At the DFT-PBEsol level, bixbyite In2O3 (remark: doubtful) shows a static εr of 11.4. At the DFT (r2SCAN) level, Bi2WO6 (Aea2, No. 41) shows a calculated density of 9.23 g/cm3, an energy relative to the most stable decomposition products of -44 meV per atom and a cohesive energy of the solid of 5.13 eV per atom. In the lab, Bi2WO6 (Pca21) shows a density of 9.5 g/cm³. According to DFT (r2SCAN), RbAgAlF6 (Imma, No. 74) has a calculated density of 4.22 g/cm3, an energy relative to the most stable decomposition products of 4 meV per atom and a cohesive energy of the solid of 4.26 eV per atom. According to DFT (r2SCAN), HgSiF6 (R-3, No. 148) has a calculated density of 5.71 g/cm3, an energy relative to the most stable decomposition products of -21 meV per atom and a cohesive energy of the solid of 4.04 eV per atom. At the DFT (r2SCAN) level, ZrIrGe (P-62m) shows a calculated density of 11.43 g/cm3, an energy relative to the most stable decomposition products of 50 meV per atom, a cohesive energy of the solid of 6.48 eV per atom and a density of states at the Fermi level of 0.12 per eV per atom. According to PET-OMAD-S (machine-learned potential), Ti3SiRu4 (Im-3m, No. 229) has a cell volume per atom of 13.6 A^3/atom. According to r²SCAN+rVV10, TlPo (Fm-3m) has a cell volume per atom of 34.0 A^3/atom. At the DFT (r2SCAN) level, KLaAl2Si2 (P-3m1, No. 164) shows a rigidity modulus of 35 GPa and an elastic modulus of 84 GPa. According to DFT (r2SCAN), KWB3O8 (P1, No. 1) has a calculated density of 3.37 g/cm3, an energy relative to the most stable decomposition products of 43 meV per atom and a cohesive energy of the solid of 6.31 eV per atom. At the DFT (r2SCAN) level, CaC2-I (I4/mmm) (at 10 GPa) shows a ΔV/V0 of -12.13 %. At the DFT (r2SCAN) level, SnS (P63/mmc, No. 194) shows a cell volume per atom of 25.0 A^3/atom. Measurements on SnS (Pnma) find a volume of 24.19 Å³/atom (diffraction). At the r²SCAN+rVV10 level, a 2D sheet of 2H graphite (C) (number of layers: 2) shows a cleaving energy of 0.41 J/m². According to r²SCAN, from the optical spectrum, ThCoSi2 (Cmcm, No. 63) has a ħω_p (Drude) of 4.08 eV. According to DFT (r2SCAN), Fe2RuRh (Fm-3m, No. 225) has a magnetic moment per atom of 2.25 Bohr magnetons per atom. At the r²SCAN+U level, Mn3(AsO4)2 (R-3m) shows a cell volume per atom of 11.8 A^3/atom. Experiment gives Mn3(AsO4)2 (P21/c) a volume of 13.01 Å³/atom (293 K, diffraction). At the DFT-PBEsol level, LiScS2 (P3m1, No. 156) (at the lattice parameters of LiAlS2) shows a computed minimum direct band gap of 2.296 eV. According to DFT-PBEsol, the Ti4CN (100) surface (I-4m2, No. 119) (8.3 Å thick film) has a WF of 3.55 eV. According to r²SCAN+rVV10, MgCd2MnTe4 (Pnma) has a formation energy of -0.62 eV per atom. According to DFT (r2SCAN), NbMo2Al (P42/mmc, No. 131) has a formation energy of -0.26 eV per atom. According to DFT (r2SCAN), U2RhC2 (I4/mmm, No. 139) has a formation energy of -0.43 eV per atom. At the linear response in PBEsol level, ThBC (C2/m) shows a dimensionless e-ph coupling constant of 0.60. According to DFT-PBE, VH2 (Fm-3m, No. 225) (at the lattice parameters of NbH2) has a N(E) within ~0.2 eV of EF of 0.661 states/eV per atom, an average Fermi velocity of 2.593 10⁵ m/s, a near-EF spin polarization of 33.91 % and a maximum local spin moment of 1.405 μB. According to DFT (r2SCAN), 1T-Lu2CCl2 (P-3m1, No. 164) has an electronic contribution to the dielectric constant from r2SCAN of 6.46. According to DFT-PBEsol, half-Heusler TiPdGe has a polarization-averaged long-wavelength refractive index of 4.646 and an optical birefringence (extraordinary minus ordinary) of 0.000. According to r²SCAN+U, Cs2MnP2O7 (Pmmn, No. 59) has a cell volume per atom of 23.4 A^3/atom. At the r²SCAN+U level, LiCoVF6 (P42nm, No. 102) shows a cell volume per atom of 11.1 A^3/atom. According to r²SCAN+rVV10, harmonic, LiAuTe (F-43m, No. 216) (element: Te) has a softest optical mode frequency at the Γ point (r2SCAN, negative for an unstable mode) of 92 cm⁻¹, a highest zone-centre mode frequency from r²SCAN, neglecting LO–TO splitting of 235 cm⁻¹, a r2SCAN frequency of the softest cell-doubling mode (imaginary shown as negative) of 28 cm⁻¹, a largest-magnitude imaginary frequency in the r2SCAN phonon spectrum (shown as negative, 0 if none) of 0 cm⁻¹, a maximum phonon energy ħω_max (r²SCAN) of 290 cm⁻¹ and a mean phonon wavenumber at the r²SCAN level of 139 cm⁻¹. According to DFT (r2SCAN), LiBF4 (P31, No. 144) has a formation energy of -3.16 eV per atom. When LiBF4 (orthorhombic) is measured, the formation enthalpy is -1876 kJ/mol (298.15 K). At the DFT-PBEsol level, Ru3Sb4 (C2/m) (+2.25% uniaxial strain along [010], other dimensions held) shows a computed energy band gap of 0.00 eV. According to DFT (r2SCAN), CoRuF8 (P-1, No. 2) has a calculated density of 3.98 g/cm3, an energy relative to the most stable decomposition products of 36 meV per atom and a cohesive energy of the solid of 3.79 eV per atom. According to DFT-PBEsol, Mn4TiS8 (C2/m, No. 12) has a cell volume per atom of 15.3 A^3/atom. At the DFT-PBE level, ordered Si0.5Ge0.25Sn0.25 (Fmm2, No. 42) (uniaxial strain ∥ [010]: -1.5%, transverse dimensions constant) shows a ΔE vs. the undeformed cell of 1.654 meV per atom and a uniaxial stress (tension positive) of -1.355 GPa.